- Cl6 Cu2 Ho1 Li1 [Pmn2_1]: r²SCAN (remark: without LO-TO splitting) ω_max(Γ) 409 1/cm
- cesium tetrabromoaluminate [Pnma]: DD-r²SCANH with spin-orbit coupling calculated band gap Eg 7.42 eV
- Al1 Ge1 Y1 [I4_1md]: PET-OMat-S (machine-learned potential) cell volume per atom 21.1 Å³ per atom [expt.: Al1 Ge1 Y1 (Cmcm): volume = 20.31 Å³/atom (diffraction)]
- zinc-blende silicon carbide, (110) biaxial strain, ε∥ = +4.5%, ε⊥ = 0: GFN1-xTB (tight binding) me* 0.45 m0 [expt.: unstrained SiC (zincblende, F-43m): electron mass = 0.31 m_e]
- Li2 Sn1 Zn1 [F-43m]: r²SCAN+rVV10 ΔHf -0.36 eV/atom
- Br1 Cl1 Lu2 S2 [Pmm2]: HSE06 calculated minimum direct band gap 3.86 eV
- Na2LiCuTe2 [Ibam]: PBE magnetic moment 0.00 μB per atom
- B1 Hg1 Li1 S3 [Cc]: r²SCAN+rVV10 lowest optical phonon frequency 23 1/cm, max. Gamma-point phonon frequency (incl. LO/TO splitting) 901 1/cm, total width of the hyperbolic bands 200 1/cm
- MgRh2Pb [Fm-3m]: r²SCAN volumetric mass density 11.10 g/cc, E_coh 4.22 eV/atom, DOS(EF) 0.50 per eV per atom
- zinc oxide, (110) slab, ca. 10 Å thick: revPBE calculated smallest valence-to-conduction band gap at the same k-point 1.248 eV
- Cs3 I4 Rb1 [Pm-3m]: LDA ΔH_mix relative to RbI (Fm-3m) and CsI (Fm-3m) 7.442 meV atom⁻¹
- Li6SrIr [R-3m]: r²SCAN ΔHf 0.01 eV/atom
- F6 Ni2 Pb1 [P-31m]: r²SCAN+U (remark: the magnetic order is undecided) magnetic moment 0.00 μB per atom
- Ca1 Co4 Sc1 Si4 [P4/mmm]: r²SCAN width of the transparency window above the lowest plasmon 0.00 eV, energy width of the hyperbolic regime 0.00 eV, chroma in the L*a*b* color space 6, L* 70, red–green coordinate a* 6, CIELAB b* -1
- As2 Bi2 Nb3 Ta1 [Pmm2], +3% uniaxial strain parallel to [001]: PBEsol strain energy per atom 6.642 meV atom⁻¹, σ_uniaxial (tensile > 0) 3.454 GPa
- magnesium diselenite [C2/c], +2.4% uniaxial strain parallel to [001]: PBEsol strain energy per atom 0.688 meV atom⁻¹, σ_uniaxial (tensile > 0) 0.922 GPa